DFT results

With hybrid DFT (HSE06), we obtain for a Nb self-interstitial (Nb_i) in Ba2Nb2O7 in Cmc21, orthorhombic (remark: further charges may be stable) a transition level above valence band (+5/+3) of 3.51 eV and a transition level below conduction band (+5/+3) of 0.75 eV.
Calculations on CaWB4 in P6/mmm, hexagonal with DFT (r2SCAN) yield a permittivity at 633 nm (ε1) of -0.97 and a permittivity at 633 nm (ε2) of 13.
Calculations on Co3Sb4O6F6 in R3, rhombohedral with hybrid DFT (HSE06) yield a theoretical band gap of 3.67 eV.
With r2SCAN+rVV10, we obtain for C12H14AgF6N6P in C2/c a field gradient Vzz (Ag) of -24.2 ×10²¹ V/m², a field gradient's asymmetry (Ag) of 0.27, a field gradient Vzz (P) of 0.48 ×10²¹ V/m² and a field gradient's asymmetry (P) of 0.46.
Calculations on α-copper indium selenide with hybrid DFT (HSE06) yield an isotropic shear modulus of 23.7 GPa, an isotropic Young's modulus of 62.4 GPa, an isotropic Poisson's ratio of 0.318, an elastic constant C11 of 75.1 GPa, an elastic constant C12 of 47.0 GPa and an elastic constant C13 of 47.9 GPa. As measured, CuInSe2 (I-42d) has a shear modulus of 21.81 GPa (polycrystal, 295 K, from pulse-echo speeds of sound), a Young's modulus of 58.94 GPa (polycrystal, 295 K, from pulse-echo speeds of sound) and a Poisson's ratio of 0.35 (polycrystal, 295 K, from pulse-echo speeds of sound).
Calculations on a PdSi contact on BeTe(001) with r2SCAN with HSE06 band edges (remark: this method failed a lab check: a barrier's change between two contacts on one III–V crystal; this method failed a lab check: a barrier's change between two nitrides or other such compounds on Si or Ge) yield an electron barrier of 2.00 eV and a hole barrier of 0.41 eV.
With DFT (r2SCAN), we obtain for YNi2Cu4 in I4/mmm, tetragonal a plasma frequency of 4.17 eV, a rms Fermi velocity of 4.54 ×10⁵ m/s, a resistivity times mean free path of 13.3 ×10⁻¹⁶ Ω m², a lowest plasma frequency of 3.18 eV, a highest plasma frequency of 4.59 eV and a resistivity times mean free path along best axis of 11.0 ×10⁻¹⁶ Ω m².
With optPBE-vdW, we obtain for TaAlB in Cmcm, orthorhombic a density of states within about 0.2 eV of the Fermi level of 0.335 states/eV per atom.
Calculations on amorphous Si67Zr18Al15 oxide with r2SCAN+rVV10 (remark: a learned potential made the glass; this method failed its lab check; its conductivities tend to be low) yield a Allen-Feldman thermal conductivity (100 K) of 0.407 W/(m K), a Allen-Feldman thermal conductivity (150 K) of 0.560 W/(m K), a Allen-Feldman thermal conductivity (200 K) of 0.666 W/(m K), a Allen-Feldman thermal conductivity (250 K) of 0.743 W/(m K), a Allen-Feldman thermal conductivity (400 K) of 0.881 W/(m K) and a Allen-Feldman thermal conductivity (500 K) of 0.931 W/(m K).
With DFT (r2SCAN), we obtain for Fr4OsO6 in R-3c, rhombohedral an energy above hull of 0.0 meV/atom, a density of 7.42 g/cm³ and a formation energy with spin-orbit coupling of -1.479 eV/atom.
Calculations on a Nd vacancy defect (VNd) in neodymium sulfate hydroxide in P21/c, monoclinic (under the most favorable growth conditions for the defect) with r2SCAN with HSE06 band edges yield a formation energy with Fermi level at valence band top (charge +2) of 2.31 eV, a formation energy with Fermi level at valence band top (charge 0) of 5.02 eV, a formation energy with Fermi level at valence band top (charge -1) of 7.03 eV, a formation energy with Fermi level at valence band top (charge -2) of 9.87 eV and a formation energy with Fermi level at valence band top (charge -3) of 12.44 eV.
With DFT (r2SCAN), we obtain for Li3CuHf2Se6 in C2/m, monoclinic a volume of 20.1 Å³ per atom.
With DFT (r2SCAN), we obtain for C15 TmPt2 a mean Bader basin volume (Tm) of 14.8 Å³ and a mean Bader basin volume (Pt) of 19.9 Å³.
Calculations on C14H12N2O6Zn in C2/c, monoclinic with r2SCAN+rVV10 yield an electron density of states mass of 12 m_e, an effective density of conduction states at 300 K of 1e+21 per cm³, a distance to the next conduction band of 0.00 eV, a hole density of states mass of 31 m_e, an effective density of valence states at 300 K of 4.3e+21 per cm³ and a distance to the next valence band of 0.00 eV.
With TM, we obtain for Nb4RuAlN2 in P-6m2, hexagonal a density of states within about 0.2 eV of the Fermi level of 0.517 states/eV per atom.
With hybrid DFT (HSE06), we obtain for KCoScF6 in P312 a sizes of the largest moments within atomic spheres (Co) of 2.66 μB.
Calculations on Ti3Sn in Pm-3m, cubic (under biaxial strain of +2.4% in the (110) plane, other dimensions fixed) with rev-vdW-DF2 yield a density of states within about 0.2 eV of the Fermi level of 1.566 states/eV per atom, a mean Fermi velocity of 1.754 10⁵ m/s, an energy relative to the unstrained cell of 15.59 meV/atom and a mean in-plane stress, positive in tension of 6.034 GPa.
With r2SCAN+rVV10, we obtain for ZnBeTe2 in Cm a mean on site force constant (Zn) of 101 N/m, a mean on site force constant (Be) of 92 N/m and a mean on site force constant (Te) of 134 N/m.
With DFT-PBEsol, we obtain for Ca2Sb in P4/nmm (on the lattice of Y2Sb) (remark: doubtful) a resistivity at 300 K of 193.4 μΩ cm.
Calculations on Cd2Ag3 in Immm, orthorhombic with TM yield a density of states within about 0.2 eV of the Fermi level of 0.262 states/eV per atom.
Calculations on Al(111) [Fm-3m] deposited on RhSi(100) [P213] with r2SCAN+rVV10 yield a work of separation of 2.64 J/m², a shortest distance across of 2.46 Å and a contact potential of -0.545 eV.
With r2SCANh, we obtain for lithium alanate in P21/c, monoclinic a formation energy of -0.24 eV per atom. As measured, LiAlH4 (monoclinic, P21/c) has a formation enthalpy of -117 kJ/mol (298.15 K).
Calculations on Ti3Rh2Pt in Cmmm with DFT (r2SCAN) yield a resistivity times mean free path along worst axis of 11.1 ×10⁻¹⁶ Ω m².
Calculations on an Al contact on ZnTe(110) with r2SCAN with HSE06 band edges (remark: this method failed a lab check: a barrier's change between two contacts on one III–V crystal; this method failed a lab check: a barrier's change between two nitrides or other such compounds on Si or Ge) yield an electron barrier of 1.10 eV and a hole barrier of 0.85 eV.
Calculations on interstitial Se in MgZnSe2 in P3m1 with r2SCAN+rVV10 with HSE06 band edges yield a zero phonon line (electron capture at charge +1) of 2.22 eV, a relaxation energy (electron capture at charge +1) of 0.33 eV, a mean phonon energy (electron capture at charge +1) of 25 meV, a lower bound on the Huang Rhys factor (electron capture at charge +1) of 13.2, a classical barrier to nonradiative capture (electron capture at charge +1) of 2.65 eV and an emission peak if radiative (electron capture at charge +1) of 1.88 eV.
With r2SCAN+rVV10, we obtain for Y6Ir2Te3Se in C2/m, monoclinic an electrons per atom (filled shells, Y 4d) of 2.0, a band centre from the Fermi level (filled shells, Y 4d) of -3.01 eV, an electrons per atom (filled shells, Ir 5d) of 8.2, a band centre from the Fermi level (filled shells, Ir 5d) of -2.66 eV, an electrons per atom (filled shells, Te 5s) of 1.7 and a band centre from the Fermi level (filled shells, Te 5s) of -11.96 eV.
With DFT (r2SCAN), we obtain for Mg2AlSn in I4/mmm, tetragonal a resistivity times mean free path along worst axis of 10.6 ×10⁻¹⁶ Ω m².
Calculations on LuNi4Au in F-43m, cubic with DFT (r2SCAN) yield a mean Bader charge (Lu) of 1.66 e, a mean Bader charge (Ni) of -0.24 e and a mean Bader charge (Au) of -0.72 e.
Calculations on Al5Sb3Te3 in Pmm2 with r2SCAN+rVV10 yield a formation energy of -0.36 eV per atom.
With r2SCAN with spin–orbit coupling, we obtain for n-type carriers in HfGeSe in P4/nmm, tetragonal (remark: The undoped crystal's own electrons and holes change the coefficient by 10 μV/K or more up to 10²⁰ per cm³ at 300 K, up to 10²¹ at 600 K and up to 10²¹ at 900 K, and the second set's often at heavier doping and lower temperature too. Those values, of which some even have their sign reversed, hang on the overlap, and on giving electrons and holes the same relaxation time. r2SCAN can close a real gap. HSE06 gives these bands no gap) a Seebeck coefficient at 600 K (doping 1e+18 per cm³) of 20 μV/K and a Seebeck coefficient at 600 K (doping 1e+19 per cm³) of 18 μV/K.
Calculations on Mn2Rh3Zn in Cmmm, orthorhombic with DFT (r2SCAN) yield a net magnetic moment of 0.00 μB per atom.
With DFT (r2SCAN), we obtain for tricopper silicide in I4/mmm, tetragonal a mean on site force constant (Cu) of 111 N/m and a mean on site force constant (Si) of 110 N/m.